First-principles data

Q: What does r2SCAN give for TiPdNiAl [P-6m2]?
A: The volume per atom is 14.5 Å³/atom.

Task: estimate the LDA result for trinickel phosphide [P6_322].
Answer: volume per atom 11.6 Å³/atom
In the lab, Ni3P (I-4) shows a volume of 10.98 Å³/atom (diffraction).